Calculated properties

compound; symmetry; case; functional; remark; result; lab value
Sr4Cu2O7; P21/c; interstitial Sr, in equilibrium with the phases into which the crystal would decompose; r²SCAN with HSE06 band edges; further charges may be stable; midgap formation energy 4.75 eV; -
Hf4Zr2FeAs2; Amm2; -3% uniaxial strain along [010]; PBEsol+DMFT; -; "largest lasting magnetic moment of any d shell in the paramagnetic regime 0.339 μB; maximum short-time (τ = 0) d-shell moment 1.779 μB; mass enhancement m*/m 1.100"; -
amorphous Cu44Zr44Al8Co2Hf2; -; -; DFT-r2SCAN; a learned potential made the glass; "harmonic cV at 500 K 0.326 kJ/(kg K); harmonic cV at 600 K 0.328 kJ/(kg K)"; -
tetragonal ClNaO₄; P4₂/nmc; -; DFT-PBEsol; -; formation enthalpy -0.63 eV/atom; ClNaO4 (Cmcm): formation enthalpy = -383 kJ/mol (298 K)
monoclinic ordered Mg₀.₅Cd₀.₅Br₂; C2/m; -; a hybrid's calculation of manganese's light (HSE06 ΔSCF on r²SCAN+U's structure, scaled to measurement); -; luminescence energy of divalent manganese 1.921 eV; -
Sc4NSe3; Cmmm; -; DFT-r2SCAN; -; bulk resistivity times mean free path along the axis where the product is largest 40.5 ×10⁻¹⁶ Ω m²; -
triclinic BiInO₈Ta₂; P1̄; T = 300 K; DFT-r2SCAN; -; "lattice thermal conductivity κL in the a direction 2.3 W/(m K); lattice thermal conductivity κl in the b direction 2.2 W/(m K); c-axis phonon thermal conductivity kph 2.1 W/(m K)"; -
orthorhombic Ga₂RhTi; Cmcm; -; DFT-r2SCAN; -; "electric field gradient Vzz at Ti -2.31 ×10²¹ V/m²; electric field gradient asymmetry η at the titanium nucleus 0.31; absolute value of the nuclear quadrupole coupling constant of titanium 13.8 MHz; Ti NQR frequency ν_NQR (highest line) 2.93 MHz; electric field gradient Vzz at Rh 4.57 ×10²¹ V/m²; electric field gradient asymmetry η at the rhodium nucleus 0.23"; -
trigonal InLiMo₃O₈; P3m1; Tm_In center, at the allowed chemical potentials that minimize its formation energy; r²SCAN with HSE06 band edges; Its formation energy is below zero at every Fermi level, so either the crystal takes up this defect in bulk, or a competing phase that would limit it isn't listed; midgap formation energy -0.39 eV; -
trigonal HgNpO₆Sc; P312; -; DFT-r2SCAN; -; "energy above the convex hull 104 meV/atom; cohesive energy (E_coh) 5.28 eV/atom; ρ_calc 7.68 g/cc; energy of formation including the spin-orbit interaction -2.440 eV/atom"; -
orthorhombic Br₃CsIn₂; Pmc2₁; -; r²SCAN+rVV10; -; "electric field gradient Vzz at Cs -2.46 ×10²¹ V/m²; electric field gradient asymmetry η at the cesium nucleus 0.74; absolute value of the nuclear quadrupole coupling constant of cesium 0.204 MHz; Cs NQR frequency ν_NQR (highest line) 0.041 MHz"; -
DyRh3Si2; P6/mmm; -; DFT-r2SCAN; -; formation enthalpy -1.09 eV/atom; -